compound & symmetry & case & functional & volume per atom [Å³ per atom] & experiment \\
\hline
yttrium monoarsenide & P63/mmc, #194 & - & r2SCAN & 25.0 & YAs (Fm-3m): volume 24.21 Å³/atom (diffraction) \\
Ni2PdHfSi4 & Pm, #6 & -1.2% [001] uniaxial strain & PET-OMat-S (machine-learned potential) & 13.9 & - \\
CsIrPoO6 & Imma & - & r2SCAN & 16.1 & - \\
Lu2PdAg & P4/mmm & - & r2SCAN+SOC & 21.0 & - \\
Ga2In4Sr3 & C2/m, #12 & - & r2SCAN & 28.8 & - \\
InZnGeN3 & Cc, #9 & - & r2SCAN & 12.7 & - \\
AlSiO3 & P-31m, #162 & - & r2SCAN & 10.7 & - \\
tetragonal lead bismuth niobate & - & - & r2SCAN & 13.5 & volume 13.78 Å³/atom (diffraction) \\
GaZn2Sc3 & P-3m1, #164 & - & BEEF-vdW & 18.9 & - \\
cubic CaSiO3 perovskite & Pm-3m & +1.5% biaxial strain in the (110) plane & HSE06 & 9.3 & unstrained CaSiO3 (P-1): volume 12.18 Å³/atom (diffraction) \\
ordered HgBr1.5I0.5 & Cm, #8 & P = 2 GPa & BEEF-vdW & 33.4 & - \\
SnPbGe2Te4 & Cm, #8 & - & HSE06 & 30.8 & - \\